optB88-vdW run on hexagonal HfTe (P63mc, No. 186) finished: volume per atom = 28.3 Å³ per atom
DFT-r2SCAN run on BeO (P63/m) finished: volume per atom = 8.1 Å³ per atom [lab value: BeO (P63mc): volume = 6.90 Å³/atom (diffraction)]
DFT-r2SCAN run on tetragonal Th2Ni2Bi (P4/mbm, No. 127) finished: volume per atom = 22.2 Å³ per atom
r²SCAN+U run on monoclinic Fe4O5 (P21, No. 4) finished: volume per atom = 10.1 Å³ per atom [lab value: Fe4O5 (Cmcm): volume = 9.94 Å³/atom (diffraction)]
DFT-HSE06 run on triclinic CaGe2O5, -2% equibiaxial strain in (100) finished: volume per atom = 11.1 Å³ per atom [lab value: unstrained CaGe2O5 (P-1): volume = 11.35 Å³/atom (diffraction)]
DFT-r2SCAN run on tetragonal Mg2Pt5CuB2 (P4/mbm, No. 127) finished: volume per atom = 13.3 Å³ per atom
DFT-r2SCAN run on cubic KMnCl3, under 1 GPa finished: volume per atom = 24.3 Å³ per atom
DFT-r2SCAN run on LaCoBN (P4/nmm) finished: volume per atom = 12.7 Å³ per atom
r²SCAN+U run on monoclinic Li2Mn(SO4)2 finished: volume per atom = 12.1 Å³ per atom [lab value: volume = 12.13 Å³/atom (298 K, diffraction)]
rev-vdW-DF2 run on cubic P (Pa-3, No. 205), under 4.5 GPa finished: volume per atom = 14.0 Å³ per atom [lab value: P (Cmce) at ambient pressure: volume = 19.03 Å³/atom (293 K, diffraction)]
r²SCAN+U run on cubic Sr3Fe2Ge3O12 (Ia-3d, No. 230) finished: volume per atom = 12.6 Å³ per atom
r²SCAN+rVV10 run on monoclinic BiHg2I2 (P21/c, No. 14) finished: volume per atom = 37.4 Å³ per atom
DFT-r2SCAN run on cubic Ba2GdWO6 (Fm-3m, No. 225) finished: volume per atom = 15.2 Å³ per atom
DFT-r2SCAN run on Ni2Ag2Zn (I4/mmm) finished: volume per atom = 13.6 Å³ per atom
DFT-r2SCAN run on trigonal Li5BaYCdBiSb3 (P3m1, No. 156) finished: volume per atom = 24.9 Å³ per atom
PET-OMat-S (machine-learned potential) run on Ag3TaSSe3 (R3m), -2.25% biaxial strain in the (0001) plane finished: volume per atom = 29.5 Å³ per atom